Simulation summary

At the r2SCAN+rVV10 level, the Al₂O₃(100) (β-gallia type)/Sn(100) interface (remark: this method failed a lab check: a work of adhesion's change between two substrates) shows a work of separation W_sep of 0.35 J/m2 and a work of adhesion Wad (at most 2γ_metal) of 0.35 J/m2. In the lab, Sn on Al2O3 shows a work of adhesion of 0.204 J/m² (liquid metal, at metal's melting point).

At the r²SCAN level, CsRuF₅ (#15) shows a mh* along c of 3.6 mₑ.

According to r2SCAN+rVV10, LiScCl₄ (#10) has a volume of 22.4 A^3/atom.

At the r²SCAN level, K2Cu2HfSe4 (C2/m) shows a r²SCAN bandgap excluding SOC of 0.10 eV.

According to r²SCAN, ScFe3Si2 (P6/mmm) has a mass per unit volume of 5.54 g/cm³, a formation energy ΔEcp relative to the most competing phases of 6 meV atom⁻¹, a cohesive energy (E_coh) of 5.03 eV per atom and a density of states at the Fermi level of 0.17 per eV per atom.

According to r²SCAN, HfNF (#14) (at T = 300 K) has a median speed of heat-carrying phonons along the lowest-κ direction of 2.5 km/s and a median phonon lifetime (heat-carrying modes, minimum-κ direction) of 7.5 ps.

At the HISS level, Ba2HfMnO6 (Fm-3m) (remark: not the ground state) shows a magnetic moment per atom of 0.30 μB/atom.

At the r²SCAN level, Cu₂GeS₂Se (#44) shows a lowest optical phonon frequency at Γ (imaginary shown as negative) of 68.20 cm-1, a mean phonon thermal conductivity κph at a temperature of 300 K of 4.915 W m⁻¹ K⁻¹ and an orientation-averaged phonon thermal conductivity at room temperature for isotopically pure material of 4.950 W m⁻¹ K⁻¹.

According to MACE-MPA-0 (machine-learned potential), Ti₆Nb₃FeRu₂ (#65) (uniaxially strained by -4.5% along [100]) has a volume of 15.7 A^3/atom.

According to HSE06, PbLa₂SnO₆ (#146) has a calculated E_gap of 3.79 eV.

At the r²SCAN level, TiCo₆Si₆ (#191) shows a formation energy from the elements of -0.44 eV per atom.

At the r²SCAN level, Zr₃MoMn₈ (#1) shows a plasma frequency ωp of 1.41 eV, an RMS Fermi velocity of 1.16 ×10⁵ m/s, a figure of merit ρ0λ of 30.9 ×10⁻¹⁶ Ω m², a minimum plasma frequency of 1.29 eV, a maximum plasma frequency of 1.56 eV and a resistivity scaling figure of merit ρλ for the best axis of 26.1 ×10⁻¹⁶ Ω m².

At the r2SCAN+rVV10 level, C₁₂H₁₄O₄S (#4) shows a volume of 9.3 A^3/atom.

At the r2SCAN+rVV10 level, P6₃/mmc BaAgSb(0001) with a R3̄m Y₂C(0001) overlayer shows a shortest distance across the interface of 4.02 Å and an interfacial dipole energy of 2.43 eV.

At the HSE06 with spin–orbit coupling level, Ag₃CuIn₄Te₈ (#81) shows a 600 K conductivity-to-relaxation-time ratio (undoped) of 0.0017 ×10¹⁸ per Ω m s and a 900 K conductivity-to-relaxation-time ratio (undoped) of 0.036 ×10¹⁸ per Ω m s.

According to r2SCAN+rVV10, elemental antimony (#64) has a Sb-site Vzz of -13.4 ×10²¹ V/m², an antimony electric field gradient (EFG) asymmetry parameter of 0.00, a Sb quadrupolar coupling constant CQ (absolute value) of 176 MHz and a maximum antimony nuclear quadrupole resonance (NQR) frequency of 52.9 MHz. When Sb (R-3m) is measured, the quadrupole coupling is 71.613 MHz (for Sb, for ¹²¹Sb, at 298 K, by nuclear quadrupole resonance, on a polycrystal) and the NQR frequency is 21.51 MHz (for Sb, for ¹²¹Sb, at room temperature, by pulsed nuclear quadrupole resonance, on a powder).